DFT-PBEsol predicts that Al2GaBAs4 (P3m1, #156) has an E_f of -0.1 eV/atom.
r2SCAN+rVV10 gives zinc triflimide (ZnC4N2S4O8F12) (P21/c, #14) an energy above the convex hull of 233 meV atom⁻¹, an E_coh of 4.17 eV/atom and a crystal density of 2.72 g/cm^3.
DFT (r2SCAN) gives Y2Rh6C (Fm-3m) a bulk modulus of 192 GPa.
DFT (r2SCAN) gives Ga2La (P6/mmm, #191) a 4p orbital population per Ga atom (occupied states) of 2.2 and an occupied Ga 4p band center relative to the Fermi level of -2.27 eV.
r2SCAN+U gives PuIn2FeO8 (Cmmm, #65) an energy above the convex hull of 79 meV atom⁻¹, a crystal density of 7.20 g/cm^3 and a spin-orbit-corrected formation energy per atom of -2.056 eV/atom.
r2SCAN+rVV10 gives LuRbGeSe3 (P21/m, #11) a Lu quadrupolar coupling constant C_Q (absolute value) of 79.5 MHz, a maximum lutetium nuclear quadrupole resonance (NQR) frequency of 16.1 MHz, an EFG V_zz (Ge) of -7.98 ×10²¹ V/m², a η_Q(Ge) of 0.34, a Ge quadrupolar coupling constant C_Q (absolute value) of 37.8 MHz and a maximum germanium nuclear quadrupole resonance (NQR) frequency of 6.25 MHz.
hybrid DFT (HSE06) gives bismuth vanadium tetraoxide (BiVO4) (C2, #5) a calculated widest band gap in the vicinity of the Fermi level of 4.270 eV and a calculated gap between the highest occupied and lowest unoccupied levels of 4.270 eV.
DFT (r2SCAN) gives AuYLa (P4/nmm, #129) a η_Q(La) of 0.00, an EFG V_zz (Y) of 1.24 ×10²¹ V/m² and a η_Q(Y) of 0.00.
hybrid DFT (HSE06) gives PtSbS (P213, #198) (at 6 GPa) a calculated E_g of 0.0 eV. Measurements on PtSbS (P213) at ambient pressure find a band gap of 0 eV (a metal, no gap).
DFT-PBEsol predicts that LaNb2Ge2 (I4/mmm) has a frequency shift per unit pressure of the highest Gamma-point phonon of 3.22 cm⁻¹ per GPa, a Grüneisen constant of the highest-wavenumber vibration at the Brillouin zone centre of 1.54, a dω/dP of the highest Raman-active mode of 3.22 cm⁻¹ per GPa, a min. mode Gruneisen parameter at Γ (wavenumbers over 50 cm⁻¹) of 1.03, a B (hydrostatic compression) of 123 GPa and an ω_max(Γ) without LO-TO splitting of 258 1/cm.
DFT (r2SCAN) predicts that ZnPt2Pd2 (Immm, #71) has a σ_abs/V for a small spherical nanoparticle in water at λ = 400–700 nm of 15 μm²/μm³ and a σ_abs/V for a small spherical nanoparticle in water at λ = 700–1350 nm of 3.0 μm²/μm³.
DFT (r2SCAN) gives Cr2RhB2 (Immm) a slope of ln(magnetic moment) vs. ln(volume) of 1.84 and a hydrostatic bulk modulus of 179 GPa.
DFT (r2SCAN) gives V2TiSb (Ama2, #40) a nearest-neighbour bond length d(Ti–V) of 2.51 Å, a nearest-neighbour V–V distance of 2.51 Å and a nearest-neighbour bond length d(V–Sb) of 2.78 Å.
r2SCAN+rVV10 predicts that elemental antimony (Sb) (I41/amd, #141) has a plasma energy ħω_p of 10.44 eV, an RMS Fermi velocity of 16.0 ×10⁵ m/s, a λ × ρ_0 of 7.35 ×10⁻¹⁶ Ω m², a minimum unscreened plasma frequency of 10.13 eV, a largest intraband plasma frequency of 10.59 eV and a ρ_0λ along the best axis of 7.18 ×10⁻¹⁶ Ω m².
PBEsol+DMFT gives Sn2InCo9 (P-3m1, #164) a largest paramagnetic-state d-shell local moment at long times of 1.771 μB and a largest unscreened (instantaneous) d-shell local moment of 1.927 μB.
DFT (r2SCAN) predicts that Zn5PtZr (P4/mmm, #123) has a plasma energy ħω_p of 4.82 eV, an RMS Fermi velocity of 6.94 ×10⁵ m/s, a λ × ρ_0 of 15.4 ×10⁻¹⁶ Ω m², a minimum unscreened plasma frequency of 4.66 eV, a largest intraband plasma frequency of 5.12 eV and a ρ_0λ along the best axis of 13.4 ×10⁻¹⁶ Ω m².